First-principles data

| Crystal | Space group | System | Functional | Result | observed |
|---|---|---|---|---|---|
| BaHgPH | P4/nmm | - | HSE06 hybrid DFT | lowest zone-centre optic mode frequency (negative when imaginary) 23.07 cm^-1 | - |
| Na3WO3F3 | R3, No. 146 | - | Hartree-Fock | lowest zone-centre optic mode frequency (negative when imaginary) 128.4 cm^-1 | - |
| W2S3Te | P3m1 | +2% uniaxial strain along [11-20] | rVV10 | lowest zone-centre optic mode frequency (negative when imaginary) 22.46 cm^-1 | - |
| dimolybdenum nitride | R-3m, No. 166 | 4 GPa | MACE-MPA-0 (machine-learned potential) | lowest zone-centre optic mode frequency (negative when imaginary) 130.2 cm^-1 | - |
| MgS2 | Pa-3, No. 205 | biaxial ε∥ = +2%, (001) plane | r2SCAN meta-GGA | lowest zone-centre optic mode frequency (negative when imaginary) 125.6 cm^-1; average lattice thermal conductivity at 300 K 9.684 W/(m·K); average κL at 300 K (isotopically pure) 9.916 W/(m·K) | - |
| V5Pd | Cmmm, No. 65 | uniaxial strain ∥ [001]: -0.75% | HSE06 hybrid DFT | lowest zone-centre optic mode frequency (negative when imaginary) 150.3 cm^-1 | - |
| ZrRuSi2 | R-3m, No. 166 | using the ZrCoSi2 cell parameters | GGA-PBEsol | lowest zone-centre optic mode frequency (negative when imaginary) 195.1 cm^-1 | - |
| CdZn3S3Te | P3m1 | at 1 GPa | Stillinger-Weber (force field) | lowest zone-centre optic mode frequency (negative when imaginary) 58.02 cm^-1 | - |
| beta-silicon nitride | P6_3/m, No. 176 | uniaxial strain ∥ [0001]: -1% | GGA-PBEsol | lowest zone-centre optic mode frequency (negative when imaginary) 175.9 cm^-1; average lattice thermal conductivity at 300 K 155.1 W/(m·K); basal-plane (⊥ c) lattice thermal conductivity at T = 300 K 104.7 W/(m·K); c-axis phonon thermal conductivity κph at T = 300 K 255.9 W/(m·K); average κL at 300 K (isotopically pure) 161.8 W/(m·K) | unstrained Si3N4 (P63/m): thermal conductivity = 30 W/(m K) (ceramic, hot-pressed, average of commercial grades), thermal conductivity = 69 W/(m K) (in the basal plane, 300 K); unstrained Si3N4 (β, P63/m): thermal conductivity = 180 W/(m K) (along c, from thermal diffusivity) |
| Rb2NaCaF6 | Fm-3m, No. 225 | 6 GPa | HSE06 hybrid DFT | lowest zone-centre optic mode frequency (negative when imaginary) -47.17 cm^-1 | - |
| Ti2TaW5 | C2/m, No. 12 | biaxial ε∥ = +3%, (001) plane | EAM (force field) | lowest zone-centre optic mode frequency (negative when imaginary) 89.60 cm^-1 | - |
| TiNbNi2Zn2 | P-3m1 | at 5 GPa | r2SCAN meta-GGA | lowest zone-centre optic mode frequency (negative when imaginary) 104.8 cm^-1 | - |
| skippenite (Bi2Se2Te) | R-3m | -0.75% biaxial strain in the (0001) plane | HSE06+D3(BJ) | lowest zone-centre optic mode frequency (negative when imaginary) 46.59 cm^-1 | - |
| Ga2Al2BP5 | R3m, No. 160 | biaxial ε∥ = +1.5%, (10-10) plane | r2SCAN meta-GGA | lowest zone-centre optic mode frequency (negative when imaginary) 70.06 cm^-1 | - |
| LiCaYF6 | P3, No. 143 | - | HSE06 hybrid DFT | lowest zone-centre optic mode frequency (negative when imaginary) 113.0 cm^-1 | - |
| BaHfP2 | R-3m, No. 166 | - | GGA-PBEsol | lowest zone-centre optic mode frequency (negative when imaginary) 88.14 cm^-1 | - |
| Sc4As3Te | Cmmm | - | MACE-MPA-0 (machine-learned potential) | lowest zone-centre optic mode frequency (negative when imaginary) 80.45 cm^-1 | - |
| Zn7SeTe6 | R3m | - | Stillinger-Weber (force field) | lowest zone-centre optic mode frequency (negative when imaginary) 25.58 cm^-1 | - |
| Y2PdAg | P4/mmm | +2% biaxial strain in the (110) plane, other dimensions held | GGA-PBEsol | lowest zone-centre optic mode frequency (negative when imaginary) 72.22 cm^-1 | - |
| BaMoF6 | R-3 | - | HSE06 hybrid DFT | lowest zone-centre optic mode frequency (negative when imaginary) 19.88 cm^-1 | - |
| Rb3BiSe4 | I-43m, No. 217 | - | GGA-PBEsol | lowest zone-centre optic mode frequency (negative when imaginary) 40.97 cm^-1; extraordinary minus ordinary refractive index 0.000 | - |
| NiAu2 | I4/mmm, No. 139 | - | EAM (force field) | lowest zone-centre optic mode frequency (negative when imaginary) 75.93 cm^-1 | - |
| VCrIr3Ni3 | P-6m2 | - | r2SCAN meta-GGA | lowest zone-centre optic mode frequency (negative when imaginary) 98.57 cm^-1 | - |
| Pd3Zn | Pm-3m, No. 221 | biaxial ε∥ = -0.75%, (001) plane | HSE12 | lowest zone-centre optic mode frequency (negative when imaginary) 124.3 cm^-1 | - |